With r²SCAN, we obtain for CaB2O4 (Pbcn) a high-frequency dielectric constant ε∞ of 2.73, a min ω_opt(Γ) of 75 cm^-1 and a maximum zone-center phonon frequency with LO-TO splitting of 1604 cm^-1.

Calculations on orthorhombic Br1 La1 O2 Pb1 (Cmcm) with HSE yield a high-frequency dielectric constant ε∞ of 4.49, a min ω_opt(Γ) of 58 cm^-1 and a maximum zone-center phonon frequency with LO-TO splitting of 552 cm^-1.

Calculations on rhombohedral Cs8 F48 Sb1 Ta7 (R-3) with r²SCAN yield a high-frequency dielectric constant ε∞ of 2.04, a min ω_opt(Γ) of 15 cm^-1 and a maximum zone-center phonon frequency with LO-TO splitting of 686 cm^-1.

With r²SCAN, we obtain for orthorhombic Bi2Se3 a high-frequency dielectric constant ε∞ of 15.19. Measurements on Bi2Se3 (R-3m) find an electronic permittivity of 29 (in the basal plane).

Calculations on Pb3SnTe4 (R-3m) with r²SCAN yield a high-frequency dielectric constant ε∞ of 27.71. When Sn0.25Pb0.75Te (alloy, Fm-3m) is measured, the electronic permittivity is 38 (film, 300 K, infrared reflectivity).

With r²SCAN, we obtain for rhombohedral Na1 O3 V1 (R3c) a high-frequency dielectric constant ε∞ of 5.10, a min ω_opt(Γ) of 97 cm^-1, a maximum zone-center phonon frequency with LO-TO splitting of 935 cm^-1 and a mean infrared-active phonon frequency of 193 cm^-1.

Calculations on monoclinic H3 O7 U1 V1 (P2_1/c) with r²SCAN yield a high-frequency dielectric constant ε∞ of 3.92.

With r²SCAN, we obtain for B2 NaCl (Pm-3m) a high-frequency dielectric constant ε∞ of 2.58, a lowest optical phonon frequency of 95 cm^-1, a maximum zone-center phonon frequency with LO-TO splitting of 231 cm^-1 and a vibrational frequency of sodium moving in phase with its own copies of 120 cm^-1. Experimentally, NaCl (Fm-3m) has an electronic permittivity of 2.25 (table mostly at 300 K).

Calculations on NaBePdBr5 (Pm) with r²SCAN yield a high-frequency dielectric constant ε∞ of 3.93.

Calculations on rhombohedral Hg1 O2 Sr1 (R-3m) with r²SCAN yield a high-frequency dielectric constant ε∞ of 3.57, a min ω_opt(Γ) of 95 cm^-1, a maximum zone-center phonon frequency with LO-TO splitting of 707 cm^-1, a lowest polar phonon frequency of 95 cm^-1 and a Δn(0) of 0.37.

With r²SCAN, we obtain for tetragonal Ba1 Br2 Cl4 (I4/mmm) a high-frequency dielectric constant ε∞ of 3.57, a min ω_opt(Γ) of 39 cm^-1 and a maximum zone-center phonon frequency with LO-TO splitting of 298 cm^-1.

Calculations on rhombohedral F3 Na1 Zn1 (R3c) with r²SCAN yield a high-frequency dielectric constant ε∞ of 2.16, a min ω_opt(Γ) of 121 cm^-1, a maximum zone-center phonon frequency with LO-TO splitting of 512 cm^-1 and a mean infrared-active phonon frequency of 189 cm^-1.